When CsCl-type RhIn is calculated with GGA-PBEsol, the DOS within ~0.2 eV of E<sub>F</sub> is 0.620 states/eV per atom and the mean magnitude of the group velocity on the Fermi surface is 3.982 10⁵ m/s.
When rock-salt LaTe (Fm-3m) is calculated with LDA, the DOS within ~0.2 eV of E<sub>F</sub> is 0.676 states/eV per atom and the mean magnitude of the group velocity on the Fermi surface is 6.515 10⁵ m/s.
We ran GGA-PBEsol on PbTiSe<sub>3</sub> (P4mm) and found that its DOS within ~0.2 eV of E<sub>F</sub> is 0.138 states/eV per atom.
We ran GGA-PBEsol on L10 titanium aluminide (under an applied pressure of 9 GPa) and found that its DOS within ~0.2 eV of E<sub>F</sub> is 0.871 states/eV per atom and its mean magnitude of the group velocity on the Fermi surface is 3.806 10⁵ m/s.
When RuNbN<sub>2</sub> (P-6m2) is calculated with AM05, the DOS within ~0.2 eV of E<sub>F</sub> is 0.898 states/eV per atom and the mean magnitude of the group velocity on the Fermi surface is 2.580 10⁵ m/s.
As measured, Al (Fm-3m) at ambient pressure has a plasma energy of 14.98 eV and a product of resistivity and mean free path of 7.6 10⁻¹⁶ Ω m² (single crystal, by Fuchs' model, residual resistivity against thickness). When aluminum (Al) (Fm-3m) (under an applied pressure of 10 GPa) is calculated with r²SCAN, the DOS within ~0.2 eV of E<sub>F</sub> is 0.320 states/eV per atom, the mean magnitude of the group velocity on the Fermi surface is 15.61 10⁵ m/s, the directionally averaged bare plasma frequency is 12.42 eV and the orientation-averaged ρλ product is 5.462 10⁻¹⁶ Ω m².
When YZn (Pm-3m) (at the lattice parameters of YCd) is calculated with BLYP, the DOS within ~0.2 eV of E<sub>F</sub> is 1.236 states/eV per atom and the mean magnitude of the group velocity on the Fermi surface is 2.976 10⁵ m/s.
We ran PW91 on TiMoN (R3m) and found that its DOS within ~0.2 eV of E<sub>F</sub> is 0.547 states/eV per atom and its mean magnitude of the group velocity on the Fermi surface is 3.750 10⁵ m/s.